DFT results

With r²SCAN, we obtain for CaSc(BO$_{3}$)$_{2}$ (R-3, rhombohedral) a formation energy of -2.9 eV/atom.
Calculations on Cs$_{2}$TlMoBr$_{6}$ (Fm-3m, cubic) with r²SCAN+U+rVV10 yield a formation energy of -1.4 eV/atom.
Calculations on CsAcS2 (P63/mmc) with SCAN+rVV10 yield a formation energy of -2.2 eV/atom.
Calculations on Ba$_{2}$Lu$_{2}$Se$_{5}$ (Ima2, orthorhombic) with r²SCAN yield a formation energy of -2.2 eV/atom.
Calculations on TaRhNiMn (I-4m2, tetragonal) with PBEsol (remark: not the ground state) yield a formation energy of -0.3 eV/atom.
Calculations on marcasite-type RuAs2 (Pnnm) with revTPSS yield a formation energy of -0.4 eV/atom.
With r²SCAN+rVV10, we obtain for CuMoS2 (F-43m) a formation energy of -0.5 eV/atom.
Calculations on strontium zirconium selenide (SrZrSe$_{3}$) (Pnma, orthorhombic) with HSE06+D3 yield a formation energy of -1.9 eV/atom.
With LDA, we obtain for HfPdNiAl (F-43m) a formation energy of -0.7 eV/atom.
Calculations on La$_{3}$Mg$_{2}$Cu$_{4}$ (C2/m, monoclinic) with r²SCAN yield a formation energy of -0.1 eV/atom.
With r²SCAN, we obtain for Mn3Rh12Ir (P4/mmm) a formation energy of -0.2 eV/atom.
With RPA@r²SCAN, we obtain for Ba$_{3}$CaS$_{4}$ (P4/mmm, tetragonal) a formation energy of -2.4 eV/atom.
With r²SCAN, we obtain for NiVO$_{3}$ (R-3, rhombohedral) a formation energy of -2.0 eV/atom.
Calculations on Sr$_{4}$SiAs$_{4}$ (P-43n, cubic) with r²SCAN+rVV10 yield a formation energy of -1.2 eV/atom.
Calculations on ZrIr$_{4}$Ga$_{3}$ (P4/mmm, tetragonal) with r²SCAN yield a formation energy of -0.6 eV/atom.
Calculations on La8Sn3Sb3 (C2) with r²SCAN+rVV10 yield a formation energy of -1.1 eV/atom.
Calculations on Sc$_{4}$PSb$_{3}$ (Cmmm, orthorhombic) with PBEsol yield a formation energy of -1.1 eV/atom.
Experiment gives Co2MnSn (Fm-3m) a formation enthalpy of -62.5 kJ/mol (at 298 K, by direct synthesis calorimetry). Calculations on Heusler Co$_{2}$MnSn with PBEsol yield a formation energy of -0.1 eV/atom.
With rVV10, we obtain for H2As2ZrO6 (P-3) a formation energy of -1.6 eV/atom.
Calculations on BaSrSc$_{2}$Se$_{6}$ (Cm, monoclinic) with PBEsol yield a formation energy of -1.6 eV/atom.
Calculations on NaBa$_{2}$AlP$_{3}$ (C2/m, monoclinic) with r²SCAN+rVV10 yield a formation energy of -1.1 eV/atom.
Calculations on hafnium pyrophosphate (HfP$_{2}$O$_{7}$) (P2$_{1}$2$_{1}$2$_{1}$, orthorhombic) with r²SCAN yield a formation energy of -2.9 eV/atom.
Calculations on K$_{3}$Cu$_{3}$Th$_{2}$S$_{7}$ (Cmcm, orthorhombic) with r²SCANh yield a formation energy of -1.6 eV/atom.
Calculations on Rb2Nb3O5Cl7 (C2/c) with r²SCAN yield a formation energy of -2.3 eV/atom.
Calculations on RhSbS4 (C2/m) with r²SCAN+rVV10 yield a formation energy of -0.5 eV/atom.
With r²SCAN+rVV10, we obtain for WTeSe (P-3m1, trigonal) a formation energy of -0.3 eV/atom.
With r²SCAN, we obtain for Ba$_{3}$Pd$_{4}$P$_{4}$ (Pmmm, orthorhombic) a formation energy of -1.0 eV/atom.
With r²SCAN+U+rVV10, we obtain for DyCuO$_{3}$ (Pnma, orthorhombic) a formation energy of -2.3 eV/atom.
With r²SCAN, we obtain for In$_{2}$Se$_{2}$TeS (Cm, monoclinic) (1/1 superlattice) a formation energy of -0.5 eV/atom.
With RPA@r²SCAN, we obtain for HfTa$_{2}$SiC$_{3}$ (R3m, rhombohedral) a formation energy of -0.4 eV/atom.
Calculations on Sc2Ru3Ga3 (Pmmm) with r²SCAN yield a formation energy of -0.5 eV/atom.
With r²SCAN+rVV10, we obtain for Sr$_{3}$GeO$_{5}$ (I4cm, tetragonal) a formation energy of -2.8 eV/atom.